Crystal, Space group, Case, measured, Method, Remark, Result
ordered Sn0.1Si0.4Ge0.5, I-4, uniaxial strain ε = +1% along [100], -, GFN1-xTB (tight binding), -, reciprocal of the direction-averaged inverse hole effective mass 0.166 m_e; strain energy per atom 0.590 meV/atom; stress along the uniaxial loading direction (positive for tension) 0.791 GPa
LiScSe2, Pmmn, -, -, "r2SCAN, of the electrons alone", -, refr. index 2.699; refractive index anisotropy (Δn) 0.311
Si2N3H3F2, Fdd2, -, -, r2SCAN meta-GGA, -, E_f -1.45 eV atom⁻¹
As-doped ZnTe (10^16.9 cm⁻³) grown at 450 °C with an anion share of 0.3, -, -, -, VASP (PBEsol with hybrid band edges), -, base-10 logarithm of the hole concentration per cm³ 16.86; log10 of the compensating charge concentration in cm⁻³ 12.32; dopant supersaturation -0.253 eV
tellurium dioxide, Ama2, -, "TeO2 (α, P41212): optical gap 3.75 eV", HSE06 hybrid DFT, -, theoretical band gap 4.68 eV
ordered Sc0.5Al0.5N, P3m1, (0001) plane strained biaxially by +0.8%, -, DFT (PBEsol), -, min. optical phonon freq. at Γ (imag. as negative) 217.4 cm-1
GeTe3I2, R-3m, -, -, HSE06 hybrid DFT, -, theoretical band gap 1.10 eV
Sc2GaN3, I4/mmm, -1.5% uniaxial strain along [001], -, DFT (PBEsol), -, theoretical band gap 0.32 eV
AgWO3(OH)·H2O, P21, -, -, HSE06 hybrid DFT, -, theoretical minimum direct energy gap 3.20 eV
SiC, P3m1, -1.2% biaxial strain in the (10-10) plane, "unstrained SiC (4H, P63mc): static permittivity 9.7 (300 K)", DFT (PBEsol), -, static k value 10.5
InGa2AlP4, Amm2, (100) plane strained biaxially by -2%, -, DFT (PBEsol), doubtful, static k value 12.4
ThAsS, P4/nmm, -, -, r2SCAN meta-GGA, -, theoretical band gap 0.00 eV
Li-doped (10^17.3 cm⁻³) MgTe alloyed with 48% ZnTe and grown at 500 °C with an anion share of 1, -, -, -, VASP (PBEsol with hybrid band edges), -, base-10 logarithm of the hole concentration per cm³ 14.88; log10 of the compensating charge concentration in cm⁻³ 16.98; dopant supersaturation -0.318 eV
HfBO, P-3m1, -, -, "r2SCAN+rVV10, from the optical spectrum", -, intraband plasma frequency 2.99 eV
Hf4C3N, Pm-3m, -, -, DFT (PBEsol), -, electron-phonon resistivity at room temperature along the direction of highest conductivity 13.21 uOhm cm; electrical resistivity anisotropy ratio (max/min) 1.00; line resistivity at 8 nm linewidth and 300 K (square cross-section) 25.8 uOhm cm
gallium arsenide, -, sheared by +0.75% between the [110] and [001] axes, -, GFN1-xTB (tight binding), -, strain energy per atom 0.145 meV/atom; shearing stress (τ) 0.263 GPa
MoCl3, R-3c, -, -, r2SCAN+U+rVV10, the magnetic order is undecided, maximum atomic magnetic moment μ_max 2.19 μB; spontaneous magnetization 0.39 T; energy by which FM order is favored over the best competing order 0.3 meV per magnetic atom
KMoS2, P-1, -, -, HSE06 hybrid DFT, -, theoretical band gap 1.32 eV
HfNiGa, Pnma, -, -, r2SCAN meta-GGA, -, net magnetization 0.00 μ_B/atom
palladium(II) chloride, Cm, -, PdCl2 (Pnnm): volume 23.33 Å³/atom (diffraction), r2SCAN+rVV10, -, mean atomic volume 22.2 Å3/atom
rock-salt zirconium nitride, Fm-3m, -, "Poisson's ratio 0.26, Debye temperature 515 K (B1, calorimetric, computed per mole of metal atoms, not per mole of all atoms, low-temperature specific heat)", DFT (PBEsol), -, "highest Γ-point phonon frequency of the simulation cell 500.0 cm-1; isotropic Poisson ratio (VRH) 0.254; speed of sound (longitudinal, polycrystalline) 8.075 km/s; transverse sound velocity vt of the polycrystalline aggregate 4.638 km/s; Debye temperature from elastic constants 673.4 K"
BiIn2, Fm-3m, -, -, DFT (PBEsol), -, theoretical density 7.285 g/cm³; average nearest-neighbor distance 3.190 Å; lattice parameter a 7.368 Å; average of the 8 shortest interatomic distances from the Bi site 3.190 Å
AgTaW2, Cmm2, -, -, DFT (PBEsol), -, mean atomic volume 16.3 Å3/atom
ordered Mg0.5Cd0.5S, P3m1, -, -, DFT (PBEsol), -, bulk elastic modulus 60 GPa